cubic gallium arsenide / HSE06+D3 / G (polycrystalline average): 49.8 GPa / E_iso: 124 GPa / orientation-averaged Poisson's ratio: 0.241 / elastic stiffness coefficient c11: 125 GPa / elastic stiffness coefficient c12: 57.0 GPa / elastic stiffness coefficient c13: 57.0 GPa; vs measured: shear modulus = 46.6 GPa, Young's modulus = 116 GPa, Poisson's ratio = 0.25, C11 = 118.8 GPa (single crystal, 293 K, ultrasonic), C12 = 53.4 GPa (zincblende)
B1 tantalum carbide / LAK / G (polycrystalline average): 233 GPa / E_iso: 568 GPa / orientation-averaged Poisson's ratio: 0.218 / elastic stiffness coefficient c11: 745 GPa / elastic stiffness coefficient c12: 131 GPa / elastic stiffness coefficient c13: 131 GPa; vs measured: shear modulus = 220 GPa (B1, 300 K), Young's modulus = 550 GPa, Poisson's ratio = 0.24 (face centered cubic), C11 = 550 GPa (B1, single crystal, neutron data), C12 = 150 GPa (B1, single crystal, neutron data)
rock-salt yttrium antimonide in Fm3̄m, cubic / rev-vdW-DF2 / G (polycrystalline average): 38.6 GPa / E_iso: 98.1 GPa / orientation-averaged Poisson's ratio: 0.271 / elastic stiffness coefficient c11: 168 GPa
mullite-type Mn₂BiO₅ / r2SCANh / G (polycrystalline average): 76.6 GPa / E_iso: 196 GPa / orientation-averaged Poisson's ratio: 0.282 / elastic stiffness coefficient c11: 166 GPa / elastic stiffness coefficient c12: 110 GPa / elastic stiffness coefficient c13: 87.5 GPa